DFT results

IrZn2 in Fm-3m, #225 / DFT-HSE06 / density of states within about 0.2 eV of the Fermi energy: 0.260 states/eV per atom / average Fermi velocity: 8.961 10⁵ m/s
m-zirconium(IV) oxide, complex of a Sr dopant on a Zr site and a C dopant on an O site / DFT-r2SCAN (remark: C_O–Sr_Zr(+4) is lower with its parts further apart; the host may rearrange around C_O–Sr_Zr(+4); C_O–Sr_Zr(+4) may not be converged; C_O(+6) may not be converged) / E_b for (C_O-Sr_Zr)^{••••} formed from C_O^{••••••} + Sr_Zr′′ (positive means attraction): 2.82 eV
BiF5 (bismuth(V) fluoride) in Pnma, #62 / r2SCAN+rVV10 / atomic volume: 16 Å^3/atom; vs measured: BiF5 (I4/m): volume = 15.26 Å³/atom (diffraction)
CuNi in Amm2, #38 / DFT-r2SCAN / net spin moment: 0.2 μB/atom
CuGaOS in P2_1/c, #14, interstitial Li / the study of a defect (r2SCAN, against HSE06's band edges) / energy of formation of the defect with the Fermi energy at the gap centre, in the growth limit that favours it: 1.65 eV / formation energy of the interstitial with the Fermi level at midgap, referenced to the pure element: -1.14 eV
CdZn3S4 in R3m, at 6 GPa / DFT-r2SCAN / total (electronic + ionic) dielectric constant: 8
BaLaS2 in R-3m / r2SCAN+rVV10 / Ba-5d N(E_F) per eV per Ba atom: 0.51 / La-5d N(E_F) per eV per La atom: 0.80 / La-4f N(E_F) per eV per La atom: 0.14 / S-3p N(E_F) per eV per S atom: 0.049
AsGa6P3Sb2 in P3m1, #156 / PET-MAD-S 1.6 (machine-learned potential) / lowest zone-centre optic mode frequency (negative when imaginary): 37.39 cm⁻¹
BaC4Mg3O12 in R32, #155, Li dopant on a Mg site / DFT-HSE06 (remark: further charges may be stable) / E(-1/0) - E_VBM: 0.84 eV / E_CBM - E(-1/0): 5.97 eV
RbPtSi in Cmce / DFT-r2SCAN / mean Bader charge on rubidium atoms: 0.77 e / mean Bader charge on platinum atoms: -1.88 e / mean Bader charge on silicon atoms: 1.11 e
Co2F6Fe in C2/m, #12 / r2SCAN+U / shear elastic modulus: 30.6 GPa / E-modulus: 83.3 GPa / Poisson coefficient: 0.36 / theoretical density: 4.53 g/cm^3 / bulk modulus B: 95.3 GPa / A_U: 0.86
Ag2Br8RuTl in P2/m, #10 / r2SCAN+rVV10 / magnitude of m_s(Ru) with SOC: 0.46 μB